Computed values

formula & space group & system & functional & result & experiment \\
\hline
theta-tantalum(III) nitride & P-6m2 & - & r2SCAN meta-GGA & V/N 10.8 Å3/atom & volume = 10.78 Å³/atom (diffraction) \\
Si(OH)2F2 & P21/c & - & r²SCAN+rVV10 & V/N 7.9 Å3/atom & - \\
Li2MnFe2O5 & C2 & - & r2SCAN meta-GGA & maximum local magnetic moment 3.67 μB; net magnetization 0.00 T; magnetic energy difference ΔE = E_other − EFM (lowest-energy other order) -384 meV per magnetic atom & - \\
Sm3CuGeS7 & P63 & - & r2SCAN meta-GGA & maximum electromechanical coupling coefficient k_t² 11.4 %; d33,max 27.9 pC/N; maximum longitudinal piezoelectric stress coefficient 1.33 C m⁻²; maximum effective transverse piezoelectric coefficient e31,f 1.20 C m⁻²; largest g33 over all crystal orientations 140.4 mV m/N; (e31,f²/ε)_max 8.4 GPa & - \\
caesium beryllium phosphate & Pnma & - & r²SCAN+rVV10 & crystallographic density Dx 4.03 g cm⁻³; ΔE vs. competing phases -93 meV/atom; cohesive energy (E_coh) 5.55 eV atom⁻¹ & - \\
cubic indium digermanate & - & - & r2SCAN meta-GGA & V/N 10.5 Å3/atom & In2Ge2O7 (C2/m): volume = 12.73 Å³/atom (300 K, diffraction) \\
ThPoO & P4/nmm & - & r2SCAN meta-GGA & net magnetization 0.00 μ_B/atom & - \\
YAlC & Cmcm & - & r2SCAN meta-GGA & V/N 16.4 Å3/atom & - \\
NiAuSn2 & P-3m1 & - & r2SCAN meta-GGA & B0 110 GPa & - \\
Hg3BrF5 & Cm & - & r²SCAN+D4 & computed lowest direct bandgap 1.03 eV & - \\
GeSi7 & R3m & with the lattice vectors of SnSi7 & r2SCAN meta-GGA & computed smallest direct gap 1.428 eV & - \\
MoSSe & - & sheet, two layers, turned 180°, Se over S & PET-OMAD-S+D3(BJ) (machine-learned potential) & interlayer binding energy Eb of the two sheets 0.604 J/m^2 & - \\
Zr2CoAg2 & I4/mmm & - & DFT-LDA & crystallographic density Dx 9.11 g cm⁻³; DOS(EF) 0.95 per eV per atom & - \\
Zr2ReAg & P4/mmm & - & GGA-PBEsol & logarithmically averaged phonon energy ħω_log 12.5 meV; defect-free London length λL 53 nm; intrinsic coherence length ξ0 93 nm; spread of SC gap Δ(k) over the FS 40 %; λ × mean-squared phonon energy 168 meV² & - \\
MgPbSe2 & P4/mmm & - & GGA-PBEsol & crystallographic density Dx 6.465 g cm⁻³; average distance from each atom to its closest neighbor 2.922 angstrom; average distance from Pb to its 6 nearest neighbors 2.924 angstrom; average distance from Mg to its 6 nearest neighbors 2.924 angstrom & - \\
LaZn & Pm-3m & on the lattice of YZn & GGA-PBE & B0 83 GPa & - \\
CuVO3 & Fmmm & - & r²SCAN+rVV10 & static dielectric constant κ 10.5 & - \\
ZrTaCu2 & P-6m2 & - & GGA-PBEsol & density of states within about 0.2 eV of the Fermi energy 0.631 states/eV per atom; modulus of rigidity (Hill average) 40.43 GPa; polycrystalline Young's modulus (Hill) 110.5 GPa; C11 186.2 GPa; C12 131.5 GPa; C13 92.67 GPa & - \\
TaSeTe & R3m & nanosheet, 4-layer & PBE+D3(BJ) & density of states within about 0.2 eV of the Fermi energy 0.857 states/eV per atom & - \\
sodium trichloride & Cmcm & - & HSE06 hybrid DFT & computed lowest direct bandgap 3.92 eV & - \\
dipotassium tetrafluorozincate & I4/mmm & - & GGA-PBEsol & lowest zone-centre optic mode frequency (negative when imaginary) 100.4 cm^-1 & - \\
Cs2Rh3Tl2Pb5 & P-62m & - & r2SCAN meta-GGA & net magnetization 0.00 μ_B/atom & - \\
elemental iron & Fm-3m & - & EAM (force field) & longitudinal sound speed in the polycrystalline material 4.235 km s⁻¹; transverse elastic wave velocity in the polycrystal 1.922 km s⁻¹; Debye temperature (elastic) 282.2 K & Fe (Im-3m): longitudinal speed of sound = 5.85 km/s (plate (bulk) velocity), transverse speed of sound = 3200 m/s, Debye temperature = 453 K (calorimetric, fitted to heat capacity curve) \\
CuBO2 & R-3m & - & HSE06 hybrid DFT & ΔHf -1.02 eV atom⁻¹ & - \\